Calculated properties

Calculations on Ni<sub>8</sub>LaP<sub>2</sub> (C2/m) with DFT (r2SCAN) yield a mean Bader charge on lanthanum atoms of 1.50 e, a mean Bader charge on nickel atoms of -0.05 e and a mean Bader charge on phosphorus atoms of -0.54 e.

In the lab, HfO2 (P21/c) shows a volume of 11.53 Å³/atom (diffraction). Calculations on t-hafnium dioxide with DFT (PBEsol) yield an average volume per atom of 10.8 A^3/atom.

Calculations on BiCu15MgZn8Ge7S32 (P-4) with r2SCANh yield a heat of formation of -0.61 eV atom⁻¹.

Calculations on BaLaAlGeO6 (F-43m) (temperature: 300) with DFT (r2SCAN) yield a κ<sub>ph</sub> ∥ c (300 K, BTE, r2SCAN) of 3.53 W/(m·K) and a r2SCAN gain in phonon thermal conductivity at 300 K with all elements monoisotopic of 0.3 %.

Calculations on Al<sub>4</sub>CaTe<sub>7</sub> (Pmn2<sub>1</sub>) (temp. 600 K) with r2SCAN+rVV10 yield a frequency below which phonons contribute 50% of κ<sub>L</sub> of 25 cm⁻¹ and a frequency below which phonons contribute 90% of κ<sub>L</sub> of 83 cm⁻¹.

With DFT (r2SCAN), we obtain for AlCu<sub>6</sub>Sc (Pm-3) a Fermi-level density of states of 0.21 per eV per atom.

Calculations on SnLiTe<sub>2</sub> (C2/c) with DFT (r2SCAN) yield a magnetization M of 0.00 μ_B/atom.

With mTASK, we obtain for a sheet of SrMg2I6 (C2/m) (1 layer) a surface electron affinity of 1.00 eV.

With DFT (r2SCAN), we obtain for potassium cuprate(III) (KCuO<sub>2</sub>) (Cmcm) (temp. 300 K) a median velocity of phonons carrying heat along the worst-conducting direction of 1.4 km/s and a median lifetime of heat-carrying phonons along the direction of lowest thermal conductivity of 11 ps.

Calculations on Pd9Ag2Sb (P4/mmm) with DFT (r2SCAN) yield a N_4d(E<sub>F</sub>) of Pd in states/(eV·Pd atom) of 0.81, a N_4d(E<sub>F</sub>) of Ag in states/(eV·Ag atom) of 0.057, a N_5s(E<sub>F</sub>) of Sb in states/(eV·Sb atom) of 0.042 and a N_5p(E<sub>F</sub>) of Sb in states/(eV·Sb atom) of 0.22.

With GFN1-xTB (tight binding), we obtain for AlInPAs (R3m) (+1% (0001) biaxial strain, out-of-plane dimension fixed) a strain-induced change in total energy of 2.225 meV atom⁻¹ and a mean in-plane stress σ<sub>∥</sub> (positive = tensile) of 1.469 GPa.

Calculations on I4mm BaSrTi<sub>2</sub>O<sub>6</sub>(100) [perovskite (110)] on top of Pnma GeSe(001) with r2SCAN+rVV10 yield a work of separation of 0.47 J m⁻², a shortest film–substrate distance of 1.83 Å and an interface dipole barrier of -0.52 eV.